Formula; Space group; Case; experiment; Functional; Volume per atom [Å^3/atom]
potassium germanium chloride; P2_13; -; -; r²SCAN+rVV10; 31.5
Zr3TaC4; Pm-3m; -; -; PET-OMAD-S (machine-learned potential); 12.2
rock-salt tantalum carbide; Fm-3m; (001)-plane biaxial strain: +0.5%; unstrained TaC (Fm-3m): volume = 11.04 Å³/atom (diffraction); DFT (r2SCAN); 11.2
MoNi5Be2; I4/mmm; -; -; DFT (r2SCAN); 10.2
SrIn6Al; Fm-3m; -; -; DFT (PBEsol); 25.4
CuSbCl; P-3m1; -; -; r²SCAN+rVV10; 23.9
Li4Pd2HF; P-3m1; -; -; DFT (r2SCAN); 10.9
Al3BN2P2; P-4m2; +2.4% uniaxial strain parallel to [001]; -; MACE-MPA-0+D3(BJ) (machine-learned potential); 12.8
Ag2MoO3(TeO3); R3; -; -; DFT (r2SCAN); 14.2
Ba2ThSe6; I4_1/amd; non-spin-polarized; -; r²SCAN+rVV10; 29.7
PtTe; R-3m; -; volume = 22.65 Å³/atom (diffraction); r²SCAN+rVV10; 23.8
LiF; Fm-3m; -; volume = 8.17 Å³/atom (diffraction); DFT (PBEsol); 8.0
FeCo5Ge4; Cm; -; -; DFT (PBE); 13.1
NaIn2F7; C2; -; -; DFT (r2SCAN); 12.2
SrAl4; I4/mmm; -; -; r²SCAN+D3(BJ); 21.7
Na4Mn4P3N; Cmcm; -; -; DFT (r2SCAN); 17.8